With HSE06, we obtain for ZnMo2S7 (P-42_1m) a computed energy band gap of 1.9 eV.
With DD-r2SCANH with spin-orbit coupling, we obtain for BaBe(PO4)F (Cc) a computed energy band gap of 10.4 eV.
Calculations on Tl2TiF6 (P-3m1) with HSE06 yield a computed energy band gap of 5.7 eV.
With HSE06, we obtain for Tl2CO3 (Cmc2_1) a computed energy band gap of 3.7 eV.
Experiment gives HgTe (F-43m) at ambient pressure a band gap of 0 eV (a semimetal, at an unstated temperature). With PBEsol, we obtain for HgTe (F-43m) (at 6 GPa) a computed energy band gap of 0.0 eV.
Experimentally, HoMo6S8 (R-3) has a band gap of 0 eV (a metal, no gap). Calculations on Chevrel phase HoMo6S8 with r2SCAN (remark: 4f levels left out) yield a computed energy band gap of 0.0 eV.
Calculations on TiNiIn2 (Cmcm) with r2SCAN yield a computed energy band gap of 0.0 eV.
Calculations on NaPaXe2Br6 (Fm-3m) with DD-r2SCANH with spin-orbit coupling yield a computed energy band gap of 4.7 eV.
With HSE06, we obtain for RbWB3O8 (P1) a computed energy band gap of 4.2 eV.
Calculations on B2 W0.5Mo0.5 (Pm-3m) with PBE yield a computed energy band gap of 0.0 eV.
Calculations on KMnGeO4 (Pnma) with r2SCAN+U+rVV10 yield a computed energy band gap of 1.1 eV.
Calculations on Mn3Cl8 (R-3m) with r2SCAN+rVV10 yield a computed energy band gap of 0.0 eV.
Experimentally, Tl3AsSe3 (R3m) has a band gap of 1.3 eV. Calculations on Tl3AsSe3 (R3m) with HSE06 yield a computed energy band gap of 1.3 eV.
Measurements on unstrained BaZrO3 (cubic perovskite, Pm-3m) find a band gap of 4.74 eV (UV-visible transmittance). Calculations on BaZrO3 (Pm-3m) (on the lattice of BaTiO3) with PBE yield a computed energy band gap of 3.5 eV.
With HSE06, we obtain for RbNaMg2H6 (Fm-3m) a computed energy band gap of 3.6 eV.
Measurements on unstrained BN (P-6m2) find an optical gap of 6.04 eV (deep-UV cryogenic micro-photoluminescence of the exciton). With HSE03, we obtain for BN (P-6m2) (under biaxial strain of -4.5% in the (0001) plane) a computed energy band gap of 5.7 eV.
Calculations on ZnSO4 (I-4) with HSE06 yield a computed energy band gap of 6.7 eV.
Experiment gives TiOF2 (cubic, Pm-3m) a band gap of 2.97 eV (powder, UV-Vis diffuse reflectance). Calculations on TiOF2 (P4mm) with r2SCAN+rVV10 yield a computed energy band gap of 3.3 eV.
Calculations on CrZr(BO3)2 (P-1) with r2SCAN+U yield a computed energy band gap of 1.4 eV.
Calculations on Be(N3)Cl (P21/m) with r2SCAN+rVV10 yield a computed energy band gap of 4.1 eV.
With HSE06, we obtain for Tl2HgSnTe4 (I-42m) a computed energy band gap of 0.5 eV.
In experiments on CoCl2 (R-3m), the optical gap is 3.35 eV (single crystal, charge-transfer absorption edge). With r2SCAN+rVV10, we obtain for CoCl2 (Imma) a computed energy band gap of 1.2 eV.
With rev-vdW-DF2, we obtain for Lu2(CN2)3 (C2/m) a computed energy band gap of 3.4 eV.
In experiments on unstrained ZnS (sphalerite, F-43m), the band gap is 3.6 eV. Calculations on cubic ZnS (under biaxial strain of +2.4% in the (001) plane) with LDA (VWN) yield a computed energy band gap of 1.8 eV.